Simulation summary

Crystal, Symmetry, Case, Theory, Result, experiment
tetragonal As2 Na1 O8 Pa1, I4̄m2, -, r²SCAN shifted to the HSE06 gap, direct absorption onset at α = 1 μm⁻¹ 4.74 eV; theoretical offset of the absorption onset above the band gap 0.08 eV; direct absorption onset at α = 10 μm⁻¹ 4.80 eV; direct-transition absorption coefficient α(589 nm) 0.00 per μm; ideal PCE at 0.5 μm absorber thickness (direct transitions only) 0.0 %, -
monoclinic Ca1 Cu2 F8 Ga1, C2/m, -, DFT-r2SCAN, mean atomic volume 13 Å^3/atom, -
monoclinic Ga1 Na1 O6 Si2, C2/c, -, DFT-r2SCAN, mean atomic volume 10 Å^3/atom, volume 10.44 Å³/atom (diffraction)
rhombohedral ordered Mg₀.₂Cd₀.₈Te, R3m, -, r²SCAN+rVV10, avg. Bader charge (Mg) 1.60 e; avg. Bader charge (Cd) 0.61 e; avg. Bader charge (Te) -0.81 e, -
orthorhombic Al1 Ti1 Zn6, Cmmm, -, DFT-r2SCAN, bulk modulus B0 96 GPa, -
tetragonal Ca1 Rh1 Ta1, P4/nmm, -, DFT-r2SCAN, bulk modulus B0 77 GPa, -
tetragonal Co1 Mn1 Ti2, P4/mmm, -, DFT-r2SCAN, highest spin moment in any atom-centred sphere 1.03 μ_B, -
rhombohedral Ca3 Cu2 In7, R3̄m, -, DFT-r2SCAN, plasma frequency ωp 5.14 eV; root-mean-square Fermi velocity 7.99 ×10⁵ m/s; bulk resistivity × electron mean free path 15.8 ×10⁻¹⁶ Ω m²; smallest principal plasma frequency 4.00 eV; highest plasma frequency ωp in any direction 5.62 eV; figure of merit ρλ along the optimal transport axis 13.7 ×10⁻¹⁶ Ω m², -
rhombohedral ordered In₀.₄Ga₀.₆As₀.₄Sb₀.₆, R3m, -, DFT-HSE06, theoretical electronic band gap 0.0 eV, -
monoclinic Sb1 Se3 Y1, P2₁/m, "nitrogen substituting for selenium, 2e site at (0.1, 0.25, 0.66), most favorable growth conditions for the defect", r²SCAN+rVV10 with HSE06 band edges, "E_f(q = 0, EF = E_VBM) 2.65 eV; E_f(q = -1, EF = E_VBM) 2.68 eV", -
rhombohedral Ca1 F6 Sn1, R3̄, -, rev-vdW-DF2, formation energy -3.2 eV atom⁻¹, -
Na3MnNp2Te6, C2/m, -, r²SCAN+rVV10, Mn-3d N(EF) per eV per Mn atom 0.074; Np-6d N(EF) per eV per Np atom 0.058; Np-5f N(EF) per eV per Np atom 0.59; Te-5s N(EF) per eV per Te atom 0.003; Te-5p N(EF) per eV per Te atom 0.22, -
cubic As1 Au1 Ca2, Fm3̄m, -, MACE-MPA-0 (machine-learned potential), formation energy -1.0 eV atom⁻¹, -
SrCa2Ni, Cmcm, -, r²SCAN+rVV10, bulk interlayer spacing 6.59 Å; distance of closest approach between atoms of different layers 4.07 Å, -
CsBe2PH2, Cmcm, -, r²SCAN shifted to the HSE06 gap, direct absorption onset at α = 1 μm⁻¹ 4.02 eV; theoretical offset of the absorption onset above the band gap 0.77 eV; direct absorption onset at α = 10 μm⁻¹ 4.33 eV; direct-transition absorption coefficient α(589 nm) 0.00 per μm; ideal PCE at 0.5 μm absorber thickness (direct transitions only) 0.2 %, -
CrGeSbO6, P42nm, -, r²SCAN+U, number of electrons in occupied 3d states per Cr atom 4.0; band center ε_3d − E_VBM of occupied Cr states -2.15 eV; number of electrons in occupied 4s states per Ge atom 0.6; band center ε_4s − E_VBM of occupied Ge states -8.66 eV; number of electrons in occupied 4p states per Ge atom 0.9; band center ε_4p − E_VBM of occupied Ge states -5.61 eV, -
tetragonal Ag3 Cu4, I4/mmm, -, DFT-r2SCAN, first-neighbor distance r(Cu–Cu) 2.46 Å; minimum copper–silver bond distance d_min 2.69 Å; first-neighbor distance r(Ag–Ag) 2.85 Å, -
CsNdCdTe3, Cmcm, -, r²SCAN+rVV10, EFG Vzz (Cs) 2.06 ×10²¹ V/m²; asymmetry parameter of the electric field gradient at Cs 0.33; unsigned quadrupole coupling constant (QCC) of Cs 0.171 MHz; max. NQR freq. (Cs) 0.036 MHz; EFG Vzz (Cd) -5.30 ×10²¹ V/m²; asymmetry parameter of the electric field gradient at Cd 0.36, -
monoclinic Ag1 As1 Br4, C2/c, -, r²SCAN+rVV10, theoretical minimum vertical gap between the valence and conduction bands 2.25 eV, -
tetragonal Bi1 O1 S2 Y1, P4/nmm, at 300 kelvin, r²SCAN+rVV10, "v_median of heat carriers along the axis of smallest κ 2.1 km/s; median τph (heat carriers, lowest-κ direction) 37 ps", -
trigonal Bi2 Pb2 Te5, P3̄m1, "(101̄1) surface plane, Te-terminated, with Bi and Te beneath", r²SCAN+rVV10, E_vac − EF 4.9 eV, -
orthorhombic Br1 P1 Si1, Pmn2₁, -, r²SCAN+rVV10, mh* (∥ a) 0.76 m_0; hole eff. mass (c direction) 1.3 m_0; hole mass along the b-axis 3.5 m_0, -
rhombohedral Be4 Na1 Sb3, R3̄m, -, DFT-r2SCAN, N(E) within ~0.2 eV of EF 0.085 states/eV per atom, -
rhombohedral Ba2 O6 Po1 Sr1, R3̄, -, DFT-r2SCAN, CBM effective mass 0.66 m_0, -